We ran r2SCAN+rVV10 on trigonal K2O (space group No. 164) and found that its ρ is 2.19 g cm⁻³ and its atomization energy per atom is 2.67 eV per atom. When K2O (CaF2 type, Fm-3m) is measured, the density is 2.32 g/cm³. When K2O (Fm-3m) is measured, the cohesive energy is 2.72 eV per atom (heats of formation). When tetragonal Fe2B (space group I4/mcm) (double counting: fixed, kelvin: 600) is calculated with PBEsol+DMFT at 600 K with a fixed double counting, the spectral weight on magnetic ions normalised to the total at the poorer edge of the DMFT energy gap, assigned 0 if there is no gap or a broad band sets it is 0.0 %. When orthorhombic PtC2O2Cl2 (space group No. 63) is calculated with r2SCAN+D4, the ρ is 3.23 g cm⁻³ and the E_hull (compound itself excluded from the hull) is 111 meV/atom. When orthorhombic CsTlP2S6 (space group No. 44) is calculated with PBEsol, the computed band gap Eg is 1.62 eV. We ran HSE06 on monoclinic RbI7 (space group No. 14) and found that its computed band gap Eg is 1.53 eV. We ran PBE on O3-NaRhO2 (space group R-3m) (+3% biaxial strain in the (11-20) plane, other dimensions held) and found that its E(ε) − E(0) is 16.12 meV/atom and its mean in-plane stress (negative in compression) is 7.169 GPa. When LiN3 (space group R-3m) is calculated with HSE06@PBE, the computed band gap Eg is 4.89 eV. We ran LDA on rock-salt NaCl (space group No. 225) ((001) in-plane biaxial strain of -0.75%) (remark: without LO-TO splitting) and found that its highest-frequency Γ mode without LO–TO splitting is 206 cm^-1. In the lab, NaCl (Fm-3m) shows a highest zone-centre phonon of 164 cm⁻¹ (film, far-infrared transmission). When hexagonal Ca2Mg3Ag (space group No. 194) is calculated with r2SCAN, from the optical spectrum, the Drude plasma frequency is 4.51 eV. When AlB2-type ScB2 is calculated with PBEsol (remark: without LO-TO splitting), the highest-frequency Γ mode without LO–TO splitting is 779 cm^-1. When Cs2LiSbS4 (space group I-42m) is calculated with GW (G0W0 from r2SCAN), the computed band gap Eg is 4.28 eV. When trigonal Zn4CoO5 (space group No. 156) is calculated with r2SCAN+U, the heat of formation is -1.61 eV per atom.